{"formula": "Cl₆MnPd", "sg": "P-31m, no. 162", "xc": "r2SCAN+U+rVV10", "cell volume per atom [A^3/atom]": 24.6}
{"formula": "FeNi₁₅O₃₂Si₈", "sg": "C2/m, no. 12", "xc": "r2SCAN+U", "shear modulus [GPa]": 108, "E [GPa]": 278}
{"formula": "FeO₁₂Rh₃Sr₆", "sg": "R32, no. 155", "xc": "r2SCAN+U", "calculated direct band gap [eV]": 1.31, "calculated E_g (with SOC) [eV]": 1.14}
{"formula": "Cu₂Ga₂LaSc₂", "sg": "R-3m, no. 166", "xc": "r²SCAN", "mean interband ε″ (800–2500 nm)": 29}
{"formula": "Fe₃O₁₃P₃Sr", "sg": "P2₁/m, no. 11", "xc": "r2SCAN+U", "shear modulus [GPa]": 45.1, "E [GPa]": 117, "ν": 0.29, "ρ [g/cm^3]": 3.74, "bulk modulus under hydrostatic loading [GPa]": 87.9, "universal anisotropy index A^U": 0.81}
{"formula": "CaIn₅O₈", "sg": "F-43m, no. 216", "xc": "r²SCAN", "ρ [g/cm^3]": 6.18, "energy relative to the most stable decomposition products [meV per atom]": 56, "crystal binding energy relative to isolated atoms [eV atom⁻¹]": 4.59, "DOS at the Fermi level [per eV per atom]": 0.09}
{"formula": "CoNa₂Se₂", "sg": "Ibam, no. 72", "xc": "r²SCAN", "rms displacement of Se along the a axis at 298 K [Å]": 0.142, "Se rms displacement from equilibrium along b, ⟨u_b²⟩^(1/2), at 298 K [Å]": 0.132, "rms displacement of Se along c at 298 K [Å]": 0.120}
{"formula": "La2GaN3", "sg": "C2/c", "case": "C on N's site, site 4e at 0 0.99 0.25", "xc": "r2SCAN with HSE06 band edges", "number of unpaired electrons in the +3 charge state": 0.00, "number of unpaired electrons in the 0 charge state": 1, "number of unpaired electrons in the -1 charge state": 0.00}
{"formula": "Ca3Rh4Al12", "sg": "P63/mmc", "xc": "r²SCAN", "ω_p [eV]": 2.20, "Fermi velocity v_F (rms) [×10⁵ m/s]": 3.51, "interconnect figure of merit ρλ [×10⁻¹⁶ Ω m²]": 39.4, "smallest principal plasma frequency [eV]": 1.63, "largest intraband plasma frequency [eV]": 2.44, "best-axis ρλ [×10⁻¹⁶ Ω m²]": 33.6}
{"formula": "strontium pyrotantalate (Sr₂Ta₂O₇)", "sg": "Cmcm, no. 63", "xc": "HSE", "calculated direct band gap [eV]": 4.50, "ρ [g/cm^3]": 6.99, "energy relative to the most stable decomposition products [meV per atom]": -21, "experiment": "band gap = 4.6 eV"}
{"formula": "Br₉Cd₂Cs₃Ge", "sg": "P-3m1, no. 164", "xc": "r2SCAN+rVV10", "energy above the convex hull [meV per atom]": 16, "crystal binding energy relative to isolated atoms [eV atom⁻¹]": 2.89, "ρ [g/cm^3]": 4.72}
{"formula": "GeHgLi₂Se₄", "sg": "P-42m, no. 111", "xc": "r²SCAN", "ρ [g/cm^3]": 5.02, "energy relative to the most stable decomposition products [meV per atom]": 24, "crystal binding energy relative to isolated atoms [eV atom⁻¹]": 2.94, "experiment": "GeHgLi2Se4 (orthorhombic, Pmn21): density = 5.119 g/cm³ (calculated from X-ray cell)"}
{"formula": "NbPd3Ge2", "sg": "P63/mmc", "xc": "AM05", "formation energy [eV atom⁻¹]": -0.42}
{"formula": "B₂MgO₆Zr", "sg": "R-3, no. 148", "xc": "r²SCAN", "NN B–O separation [Å]": 1.38, "NN Zr–O separation [Å]": 2.11, "NN Mg–O separation [Å]": 2.12}
{"formula": "Br₆GaPaRb", "sg": "P-31c, no. 163", "xc": "r2SCAN+rVV10", "Pa magnetic moment [μB]": 0.97}
{"formula": "InOSe₂Y", "sg": "P4/nmm, no. 129", "xc": "MACE-MPA-0 (machine-learned potential)", "lowest zone-center optical phonon frequency (negative if imaginary) [cm⁻¹]": 27.40}
{"formula": "C₂Cr₃Ge", "sg": "P6₃/mmc, no. 194", "xc": "r2SCAN+SOC", "MAE/V [MJ/m³]": -0.64, "E_MCA [meV per magnetic atom]": -0.087, "spin part of the magnetisation [T]": 0.38}
{"formula": "Mo₃N₂W", "sg": "P-4m2, no. 115", "case": "Vac_Mo⁰ (site 2 of 3), 24 atoms/cell", "xc": "GGA-PBEsol", "electronic density of states near the Fermi level (within about 0.4 eV) [states/eV per atom]": 0.531}
{"formula": "BiIn₃Pt₄Sr₂", "sg": "P-4m2, no. 115", "xc": "r²SCAN", "ε_1 at 633 nm": -11, "absorptive part ε_2 of the complex permittivity for 633 nm light": 12}
{"formula": "AgTh₂", "sg": "I4/mcm, no. 140", "xc": "r²SCAN", "ω_p [eV]": 4.04, "Fermi velocity v_F (rms) [×10⁵ m/s]": 3.72, "interconnect figure of merit ρλ [×10⁻¹⁶ Ω m²]": 12.4, "smallest principal plasma frequency [eV]": 3.55, "largest intraband plasma frequency [eV]": 4.87, "best-axis ρλ [×10⁻¹⁶ Ω m²]": 9.54}
{"formula": "GeBi4Te7", "sg": "P-3m1", "case": "-2% biaxial strain in the (0001) plane", "xc": "rVV10", "cell volume per atom [A^3/atom]": 34.1}
{"formula": "SmAlSF4", "sg": "P63/mmc", "xc": "r2SCAN+rVV10", "ρ [g/cm^3]": 4.98, "energy relative to the most stable decomposition products [meV per atom]": 264}
{"formula": "CrF₆GeMn", "sg": "Cc, no. 9", "xc": "r2SCAN+U", "Mn 3d electron count per atom (filled states)": 5.1, "centroid of the occupied Mn 3d PDOS (E_VBM = 0) [eV]": -2.96, "Cr 3d electron count per atom (filled states)": 4.3, "centroid of the occupied Cr 3d PDOS (E_VBM = 0) [eV]": -0.99, "Ge 4s electron count per atom (filled states)": 1.7, "centroid of the occupied Ge 4s PDOS (E_VBM = 0) [eV]": -5.09}
{"formula": "CLa₄SbSn", "sg": "Cmcm, no. 63", "xc": "r²SCAN", "electronic DOS at the Fermi energy [per eV per atom]": 0.52}